DFT results

Q: What does hybrid DFT (HSE06) give for BaTi2O5 (Pnma)?
A: The theoretical least direct gap is 4.74 eV and the theoretical band gap with spin-orbit coupling is 4.54 eV.
Experiment gives BaTi2O5 (C2) an optical gap of 3.4 eV (roughly, at an unstated temperature, from the optical absorption edge, on a single crystal).

Task: estimate the r2SCAN+rVV10 with HSE06 band edges result for a V$_{Cd}$ center in HgCdS$_2$ (Pmn2$_1$).
Answer: transition level above valence band (+2/0) 0.53 eV, transition level below conduction band (+2/0) 0.71 eV, transition level above valence band (0/-2) 0.75 eV and transition level below conduction band (0/-2) 0.49 eV

Task: estimate the DFT (r2SCAN) result for YGe (Pnma).
Answer: elastic constant (C44) 50.8 GPa, elastic constant (C55) 59.1 GPa and elastic constant (C66) 88.8 GPa

Task: estimate the r2SCAN+rVV10 result for C$_2$H$_{10}$CdCl$_4$N$_2$ (P2$_1$/c) (remark: without LO-TO splitting).
Answer: highest zone-center phonon 3211 cm⁻¹

Q: What does r2SCAN+rVV10 give for α-BeH$_2$?
A: The volume is 8 Å³ per atom.
In experiments on BeH2 (Ibam), the volume is 8.09 Å³/atom (diffraction).

Task: estimate the DFT (r2SCAN) result for Ru$_2$InGa$_4$Al (Pnnm) (temperature: 300).
Answer: lattice thermal conductivity in its best direction at 300 K by the Boltzmann equation in r2SCAN 2.73 W/(m K), mean lattice thermal conductivity with one isotope of each element at 300 K by the Boltzmann equation in r2SCAN 2.51 W/(m K), share of the heat-carrying phonons' scattering that is by four-phonon collisions at 300 K by the Boltzmann equation in r2SCAN 12.2 %, free path beyond which half of the heat is carried at 300 K by the Boltzmann equation in r2SCAN 13.4 nm, lattice thermal conductivity along a at 300 K by the Boltzmann equation in r2SCAN 2.73 W/(m K) and lattice thermal conductivity along b at 300 K by the Boltzmann equation in r2SCAN 2.39 W/(m K)

Q: What does DFT (r2SCAN) give for Ba2YInO5 (Cmc21)?
A: The elastic constant (C44) is 51.1 GPa, the elastic constant (C55) is 28.7 GPa and the elastic constant (C66) is 51.9 GPa.

Task: estimate the r2SCAN+rVV10 with HSE06 band edges result for a V$_{Sn}$ center in CaCdSn$_2$Se$_4$ (P2/m) (1f site at (0, 0.5, 0.5), at the chemical potential limit giving the lowest defect formation energy) (remark: Its formation energy is below zero at every Fermi level, so either the crystal takes up this defect in bulk, or a competing phase that would limit it isn't listed).
Answer: formation energy with Fermi level in mid gap -0.51 eV